Benchmark for Na (Im-3m)

### Plasma energy
| source | value | notes |
|---|---|---|
| PW91 | 6.173 eV | calculated |
| LDA | 6.272 eV | calculated |
| LDA (VWN) | 6.04 eV | calculated |
| PBE+D3(BJ) | 6.265 eV | calculated |
| WC | 5.946 eV | calculated |
| vdW-DF3-opt1 | 6.127 eV | calculated |
| revPBE | 6.04 eV | calculated |
| vdW-DF2 | 6.287 eV | calculated |
| PBEsol | 6.03 eV | calculated |
| PBE | 6.018 eV | calculated |
| r2SCAN+D3(BJ) | 6.135 eV | calculated |
| r2SCAN | 6.114 eV | calculated |
| optB88-vdW | 6.255 eV | calculated |
| RPBE | 6.049 eV | calculated |
| measured | 5.91 eV | from optical plasma edge, core polarisation neglected |
| measured | 5.7 eV | by fitting optical data |
| measured | 5.71 eV | bcc, optical |

### Transverse speed of sound
| source | value | notes |
|---|---|---|
| revPBE | 1.63 km/s | calculated |
| LDA | 1.66 km/s | calculated |
| PBEsol | 1.66 km/s | calculated |
| LAK | 1.86 km/s | calculated |
| vdW-DF2 | 1.57 km/s | calculated |
| PBE | 1.64 km/s | calculated |
| MS2 | 1.54 km/s | calculated |
| PBE+D3 | 1.72 km/s | calculated |
| RPBE | 1.63 km/s | calculated |
| revPBE+D3 | 1.75 km/s | calculated |
| r2SCAN | 1.7 km/s | calculated |
| BLYP | 1.51 km/s | calculated |
| SCAN | 1.58 km/s | calculated |
| vdW-DF3-opt2 | 1.55 km/s | calculated |
| measured | 1620 m/s, or 1.62 km/s | at 12 MHz |
| measured | 1.7 km/s | 293 K |

### Longitudinal speed of sound
| source | value | notes |
|---|---|---|
| vdW-DF3-opt2 | 3.31 km/s | calculated |
| LDA | 3.42 km/s | calculated |
| BLYP | 3.19 km/s | calculated |
| PBE | 3.34 km/s | calculated |
| PBE+D3 | 3.45 km/s | calculated |
| r2SCAN | 3.38 km/s | calculated |
| revPBE | 3.28 km/s | calculated |
| r2SCAN+D4 | 3.39 km/s | calculated |
| RPBE | 3.3 km/s | calculated |
| LAK | 3.32 km/s | calculated |
| optB88-vdW | 3.31 km/s | calculated |
| PBEsol | 3.35 km/s | calculated |
| revPBE+D3 | 3.44 km/s | calculated |
| r2SCAN+D3 | 3.42 km/s | calculated |
| measured | 3310 m/s, or 3.31 km/s | 293 K |
| measured | 3.181 km/s | cubic, 0 K |
| measured | 3.305 km/s | - |

### Resistivity at 300 K
| source | value | notes |
|---|---|---|
| r2SCAN | 3.01 μΩ cm | calculated |
| PBEsol | 3.594 μΩ cm | calculated |
| measured | 4.2 μΩ cm | 273 K, printed as conductivity |
| measured | 4.3 μΩ cm | 273 K |

### Young's modulus
| source | value | notes |
|---|---|---|
| PET-OMAD-S (machine-learned potential) | 5.93 GPa | calculated |
| PBEsol+D3(BJ) | 9.21 GPa | calculated |
| PBEsol | 7.53 GPa | calculated |
| LDA | 8.44 GPa | calculated |
| MACE-MPA-0 (machine-learned potential) | 6.97 GPa | calculated |
| optB86b-vdW | 6.95 GPa | calculated |
| PBEsol+SOC | 7.45 GPa | calculated |
| vdW-DF3-opt2 | 6.99 GPa | calculated |
| PBE | 7.3 GPa | calculated |
| SevenNet-0 (machine-learned potential) | 5.97 GPa | calculated |
| vdW-DF | 10.72 GPa | calculated |
| BLYP | 6.35 GPa | calculated |
| r2SCAN | 7.66 GPa | calculated |
| revPBE+D3 | 9.15 GPa | calculated |
| measured | 6.8 GPa | bcc, 298 K |

### Poisson's ratio
| source | value | notes |
|---|---|---|
| PBE+D3(BJ) | 0.33 | calculated |
| vdW-DF3-opt2 | 0.358 | calculated |
| r2SCAN | 0.334 | calculated |
| PBEsol+SOC | 0.344 | calculated |
| optB86b-vdW | 0.342 | calculated |
| PBE | 0.344 | calculated |
| r2SCAN+D4 | 0.332 | calculated |
| r2SCAN+D3 | 0.332 | calculated |
| PBE+D4 | 0.338 | calculated |
| LDA | 0.347 | calculated |
| PBEsol | 0.341 | calculated |
| MS2 | 0.32 | calculated |
| vdW-DF | 0.304 | calculated |
| r2SCAN+D3(BJ) | 0.335 | calculated |
| measured | 0.315 | bcc, 90 K |
| measured | 0.342 | bcc |
| measured | 0.32 | bcc, polycrystal, derived from measured elastic moduli |